DFT results

* (001)-oriented tetragonal CsPd$_4$Al$_2$Te$_2$ surface (I4/mmm, No. 139): r2SCAN+rVV10 surface energy 0.39 J/m²
* trigonal LiCoNbSe$_4$ (P3m1, No. 156): PBEsol with the coupling to phonons Sommerfeld coefficient γ 15.24 mJ/(mol K²)
* B-V$_2$O$_5$: r2SCAN static dielectric constant 92.4; vs experiment: V2O5 (Pmmn): static permittivity 14
* Nb$_2$CS MAX phase: r2SCAN density 6.91 g/cm³, states at Fermi level 0.45 per eV per atom
* hexagonal CaBeGe (P-6m2, No. 187): anisotropic Eliashberg theory in PBEsol superconducting temperature by anisotropic Eliashberg theory 1.0 K
* Sn3AsBr3 (R3m): HSE06 calculated least direct gap 1.14 eV
* Ba2ScPaO6 (Fm-3m): r2SCAN electronic permittivity 4.31
* InN (P63/mmc): r2SCAN density 8.25 g/cm³, energy above competing phases 355 meV/atom, cohesive energy 3.34 eV/atom, states at Fermi level 0.01 per eV per atom; vs experiment: InN (P63mc): density 6.88 g/cm³, cohesive energy 3.86 eV per atom (heats of formation)
* orthorhombic Ba$_3$Sr$_2$Ge$_3$ (Ima2, No. 46): PBE magnetic moment 0.00 μB per atom
* cubic Cs$_3$RhF$_6$ (Fm-3m, No. 225): r2SCAN bulk modulus 36 GPa
* tetragonal U$_2$Co$_2$In (P4/mbm, No. 127): r2SCAN shear modulus 20 GPa, Young's modulus 57 GPa
* cubic Ca$_4$SO$_3$ (Pm-3m, No. 221): PET-OMAD-S (machine-learned potential) shear modulus (Hill average) 62.69 GPa, Young's modulus (Hill average) 151.4 GPa, highest zone-centre vibration of the computed cell 446.1 cm⁻¹, Poisson's ratio (Hill average) 0.207, longitudinal speed of sound in a polycrystal 7.409 km/s, transverse speed of sound in a polycrystal 4.502 km/s
* MnFeVO4 (Imma): r2SCAN+U largest atomic moment 4.08 μB, magnetisation 0.30 T
* hexagonal Zr$_5$Sb$_3$As (P6$_3$/mcm, No. 193): r2SCAN formation energy -0.94 eV per atom
* trigonal GaBNP (P3m1, No. 156), +3.6% biaxial strain in (0001), no Poisson relaxation: PBEsol mean distance to the nearest neighbour 1.805 Å, shortest distance from B to its first shell of neighbours 1.582 Å, longest distance from B to its first shell of neighbours 1.582 Å
* trigonal In$_2$AlN$_3$ (P-3m1, No. 164): PBEsol calculated smallest direct gap 1.175 eV
* In3NP2 (P3m1): LDA formation energy -0.05 eV per atom
* B1 RbF: PET-OMAD-S (machine-learned potential) longitudinal speed of sound in a polycrystal 3.512 km/s, transverse speed of sound in a polycrystal 1.949 km/s, elastic Debye temperature 230.3 K; vs experiment: longitudinal speed of sound 3.416 km/s (rock salt, 295 K, Hill average of single-crystal constants, ultrasonic pulse), transverse speed of sound 1.828 km/s (rock salt, 295 K, Hill average of single-crystal constants, ultrasonic pulse), Debye temperature 228 K
* rhombohedral Hf$_2$CN (R3m, No. 160): PBEsol formation energy -0.97 eV per atom
* tetragonal BaCu$_2$O$_2$ (I4$_1$/amd, No. 141): HSE06 volume 16.6 Å³ per atom; vs experiment: volume 16.48 Å³/atom (diffraction)
* orthorhombic Ba$_2$SrO$_2$ (Cmcm, No. 63): r2SCAN formation energy -2.20 eV per atom
* orthorhombic AgAlGe (Ama2, No. 40): r2SCAN width of the hyperbolic range of photon energy 0.00 eV, chroma C* 0.00, lightness L* 92, redness a* 0.00, yellowness b* 0.00, least plasma energy over polarisations 6.05 eV
* tetragonal MnPtBeGa (I-4m2, No. 119): r2SCAN largest atomic moment 3.65 μB, magnetisation 0.00 T, size of the spin polarisation at Fermi level 0.0 %, lead of parallel spins over the best other order -52.5 meV per magnetic atom
* orthorhombic Fe$_3$PdPt$_2$ (Cmmm, No. 65): r2SCAN+rVV10 largest atomic moment 3.28 μB, magnetisation 1.51 T, size of the spin polarisation at Fermi level 57 %, lead of parallel spins over the best other order 45 meV per magnetic atom
* hcp Os: r2SCAN phonon-limited resistivity at 300 K 7.3 μΩ cm; vs experiment: resistivity 9.5 μΩ cm (hexagonal, 298 K)
* rhombohedral Ti$_2$Ta$_3$Al$_2$C$_3$ (R-3m, No. 166): r2SCAN volume 13.5 Å³ per atom
* rhombohedral Rb$_3$Au$_3$Sb$_2$ (R-3m, No. 166): PBE formation energy -0.48 eV per atom
* Mo3C2 (Pmn21): r2SCAN formation energy -0.06 eV per atom; vs experiment: Mo3C2 (phase not stated): formation enthalpy -64 kJ/mol
* trigonal Hg$_2$CoPd$_3$Se$_6$ (P-3m1, No. 164): r2SCAN formation energy -0.33 eV per atom
* orthorhombic TlAgSe (Cmce, No. 64): r2SCAN+rVV10 magnetic moment 0.00 μB per atom
* alpha-Mg$_3$Sb$_2$, (0001) biaxial strain, ε = +1.5%: PBEsol lowest optical phonon at the zone centre (negative if imaginary) 71.41 cm⁻¹
* orthorhombic PbPdO$_2$ (Imma, No. 74): rev-vdW-DF2 formation energy -0.91 eV per atom